Pb3VBr8 (R-3m) was studied in HSE06, where its size of the largest magnetic moment inside any vanadium atomic sphere equals 2.63 μ_B. Within HSE06, CuCr2O4 (I41/amd) is found to have a size of the largest magnetic moment inside any chromium atomic sphere of 2.46 μ_B and a size of the largest magnetic moment inside any copper atomic sphere of 0.74 μ_B. Experiment gives it an ordered moment of 2.61 μB (for Cr, the total of its ferrimagnetic and antiferromagnetic components, at 2 K, by neutron diffraction, on a powder) and an ordered moment of 0.85 μB (for Cu, at 2 K, by neutron diffraction, on a powder). Within HSE06, NaSr2IrO6 (P2_1/c) is found to have a size of the largest magnetic moment inside any iridium atomic sphere of 0.80 μ_B and a size of the largest magnetic moment inside any oxygen atomic sphere of 0.20 μ_B. Within HSE06, Ra4CeMn3O12 (R-3m) is found to have a size of the largest magnetic moment inside any manganese atomic sphere of 2.62 μ_B. MoBrCl3 (P-1) was studied in HSE06, where its size of the largest magnetic moment inside any molybdenum atomic sphere equals 1.35 μ_B. AcCo2PaO6 (R-3) was studied in HSE06, where its size of the largest magnetic moment inside any cobalt atomic sphere equals 2.58 μ_B. C4H6CuN6Na2O4 (P2/c) was studied in HSE06, where its size of the largest magnetic moment inside any copper atomic sphere equals 0.68 μ_B. LaMgFe2O6 (P1) was studied in HSE06, where its size of the largest magnetic moment inside any iron atomic sphere equals 3.93 μ_B.